Ta4VRu3 [Pmmm, no. 47] by r²SCAN → closest Ta–V contact distance 2.66 Å, closest Ta–Ru contact distance 2.69 Å
CaLa2Pd [Cmcm, no. 63] by r²SCAN → DOS at the Fermi level 0.89 per eV per atom
Mg3Te2Se [Cc, no. 9], nitrogen on the tellurium site, at (0.39, 0.25, 0.64) on Wyckoff site 4a, growth optimized to form this defect by r2SCAN+rVV10 with HSE06 band edges (remark: further charges may be stable) → defect formation energy of the 0 charge state for E_F at the valence band edge 2.31 eV, defect formation energy of the -1 charge state for E_F at the valence band edge 3.13 eV
antiperovskite Mg3NSb, +0.8% (001) biaxial strain by TASK → calculated band-gap energy 2.0 eV; vs experimental value: Mg3NSb (Pm-3m): smallest direct gap = 1.3 eV (film, 295 K, optical absorption onset)
KCaUCl6 [P-31c, no. 163] by r2SCAN+U → E_hull 33 meV atom⁻¹, theoretical density 2.96 g/cm^3
ordered Sc0.2Ga0.4Al0.4N [R3m, no. 160], +0.5% (0001) biaxial strain by evGW0@r2SCAN → calculated band-gap energy 3.9 eV
Ca2Sn3O8 [C2/m, no. 12], temp. 300 K by r²SCAN → median mean free path of heat carriers 68 nm, median velocity of the phonons responsible for heat conduction 3.2 km s⁻¹, median relaxation time τ of the heat carriers 19 ps
LaZrF7 [P21, no. 4] by r²SCAN (remark: signs depend on the cell's orientation) → electro-optic coefficient r41 -0.03 pm/V, electro-optic coefficient r12 -0.02 pm/V
La5Ni6In11 [Cmmm, no. 65] by r²SCAN → cell volume per atom 22 Å3/atom
coesite (SiO2) [C2/c] by r²SCAN → cell volume per atom 11 Å3/atom; vs experimental value: volume = 11.39 Å³/atom (diffraction)
SrAl2TeO6 [C2/c, no. 15] by r²SCAN → number of 3p electrons per aluminum atom in filled states 0.7, centroid of the occupied Al 3p PDOS (E_VBM = 0) -3.75 eV, number of 5s electrons per tellurium atom in filled states 1.4, centroid of the occupied Te 5s PDOS (E_VBM = 0) -8.24 eV, number of 5p electrons per tellurium atom in filled states 1.8, centroid of the occupied Te 5p PDOS (E_VBM = 0) -4.81 eV
C8H9N3O3 [P21, no. 4] by r2SCAN+rVV10 → E_hull 366 meV atom⁻¹, cohesive energy per atom 4.75 eV atom⁻¹, theoretical density 1.57 g/cm^3